Computed values

Crystal  Symmetry  Functional  Remark  Result  experimental value
LiScCrSe₃  P6₃22  r2SCAN+rVV10  -  largest atomic moment 3.61 μB; magnetisation 0.39 T; size of the spin polarisation at Fermi level 74 %; lead of parallel spins over the best other order 62 meV per magnetic atom  -
Al₂VO₃(OH)₃  Pnma  r2SCAN+U+rVV10  the magnetic order is undecided  largest atomic moment 1.52 μB; magnetisation 0.25 T  -
LiMnCrF₆  P4₂nm  r2SCAN+U  -  largest atomic moment 4.24 μB; magnetisation 0.00 T; lead of parallel spins over the best other order -1.2 meV per magnetic atom  LiMnCrF6 (phase not stated): saturation moment per atom 0.456 μB (4.2 K)
BaMnN₂  Cmce  r2SCAN  -  largest atomic moment 1.93 μB; magnetisation 0.00 T; size of the spin polarisation at Fermi level 0.0 %; lead of parallel spins over the best other order -128 meV per magnetic atom  -
LiCrVO₃  C2/m  r2SCAN+U  the magnetic order is undecided  largest atomic moment 2.39 μB; magnetisation 0.00 T; lead of parallel spins over the best other order -181 meV per magnetic atom  -
Cs2AgF4  Cmce  PBE  -  largest atomic moment 0.52 μB; magnetisation 0.07 T; lead of parallel spins over the best other order 0.0 meV per magnetic atom  saturation moment per atom 0.1143 μB (K2NiF4-type layered perovskite, powder, 5 K, field-magnetization scan)
Co₃F₈  P2  r2SCAN+U  -  largest atomic moment 3.08 μB; magnetisation 0.00 T; lead of parallel spins over the best other order -37 meV per magnetic atom  -
Sr5FeCr2O8  Pmmm  r2SCAN+U  -  largest atomic moment 3.37 μB; magnetisation 0.00 T; lead of parallel spins over the best other order -184 meV per magnetic atom  -
Li₂VAs₂  P3̄m1  r2SCAN  the magnetic order is undecided  largest atomic moment 1.57 μB; magnetisation 0.18 T; size of the spin polarisation at Fermi level 76 %; lead of parallel spins over the best other order 0.0 meV per magnetic atom  -
Fe₂SiO₄F  C2/c  r2SCAN+U  -  largest atomic moment 3.91 μB; magnetisation 0.00 T; lead of parallel spins over the best other order -17 meV per magnetic atom  -
Mg₁₀Ni₅O₁₆  I4/mmm  r2SCAN+U  -  largest atomic moment 1.58 μB; magnetisation 0.00 T; size of the spin polarisation at Fermi level 0.0 %; lead of parallel spins over the best other order -6 meV per magnetic atom  -
Hf₃Co₄Si₄  Immm  r2SCAN  -  largest atomic moment 0.56 μB; magnetisation 0.15 T; size of the spin polarisation at Fermi level 1 %; lead of parallel spins over the best other order 6.8 meV per magnetic atom  -
Mn2UO6  P-31m  r2SCAN+U  -  largest atomic moment 3.63 μB; magnetisation 0.91 T; size of the spin polarisation at Fermi level 100 %; lead of parallel spins over the best other order 12.8 meV per magnetic atom  -
Li₅Fe₃O₈  C2/m  r2SCAN+U  the magnetic order is undecided  largest atomic moment 3.94 μB; magnetisation 0.25 T; lead of parallel spins over the best other order -4 meV per magnetic atom  -
Bi2CoMnO6  R3  HSE06  -  largest atomic moment 2.70 μB; magnetisation 0.58 T; lead of parallel spins over the best other order 6 meV per magnetic atom  -
Sr₃AgFe₂O₈  Pmm2  r2SCAN  -  largest atomic moment 3.23 μB; magnetisation 0.00 T; size of the spin polarisation at Fermi level 0.0 %; lead of parallel spins over the best other order -22 meV per magnetic atom  -
high-temperature clinopyroxene LiCrSi₂O₆  -  r2SCAN  -  largest atomic moment 2.38 μB; magnetisation 0.00 T; lead of parallel spins over the best other order -3 meV per magnetic atom  LiCrSi2O6 (monoclinic pyroxene, low-temperature, P21/c): ordered moment 2.06 μB (powder, for Cr, neutron diffraction)
FeCo₂Ni  I4̄  r2SCAN  -  largest atomic moment 2.96 μB; magnetisation 1.90 T; size of the spin polarisation at Fermi level 69 %; lead of parallel spins over the best other order 144 meV per magnetic atom  -
LuTiF6  Fm-3m  r2SCAN  -  largest atomic moment 0.71 μB; magnetisation 0.00 T; lead of parallel spins over the best other order -1 meV per magnetic atom  -
MnInAlSe₄  I4̄  r2SCAN+rVV10  -  largest atomic moment 4.29 μB; magnetisation 0.00 T  -
Ba2ZrReO6  P-6m2  r2SCAN  -  largest atomic moment 1.05 μB; magnetisation 0.00 T; lead of parallel spins over the best other order -25 meV per magnetic atom  -
PbMnTeO₆  P312  r2SCAN  -  largest atomic moment 2.50 μB; magnetisation 0.00 T; lead of parallel spins over the best other order -6 meV per magnetic atom  -
cobalt manganite  I4₁/a  r2SCAN+U  -  largest atomic moment 3.36 μB; magnetisation 0.77 T; lead of parallel spins over the best other order -44 meV per magnetic atom  CoMn2O4 (spinel): saturation moment per atom 0.014 μB (4 K)
Mn(OH)Cl  Pmn2₁  r2SCAN+U+rVV10  -  largest atomic moment 4.24 μB; magnetisation 0.00 T; lead of parallel spins over the best other order -29.6 meV per magnetic atom  -